At the EAM (force field) level, Pt2CuAl (P3m1, no. 156) shows a lowest optical phonon frequency at Γ (imaginary shown as negative) of 57.06 cm-1.
At the r²SCAN level, TiPdBe (Pnma) shows a modulus of rigidity of 63 GPa and an E of 168 GPa.
According to r²SCAN, Li15Cu8Si8 (R-3m, no. 166) has a net spin moment of 0.0 μB per atom.
According to r²SCAN, Mg2SiO4 (P-3m1) has a mean atomic volume of 10 Å³/atom. In the lab, Mg2SiO4 (Pnma) shows a volume of 10.34 Å³/atom (296 K, diffraction).
According to r²SCAN, Hf3CN2 (P-3m1) has a net spin moment of 0.0 μB per atom.
According to r²SCAN, double perovskite Sr2YTaO6 has a density of 6.38 g/cm3, an E_hull (compound itself excluded from the hull) of -45 meV per atom and a cohesive energy E_c of 6.74 eV/atom.
According to r²SCAN, half-Heusler NbFeSb (remark: without LO-TO splitting) has an ω_max(Γ) of 266 cm-1.
At the MACE-MPA-0 (machine-learned potential) level, full-Heusler TiNi2Sn shows a ΔH_f of -0.4 eV/atom. When TiNi2Sn (Fm-3m) is measured, the formation enthalpy is -187 kJ/mol (298 K, direct reaction calorimetry).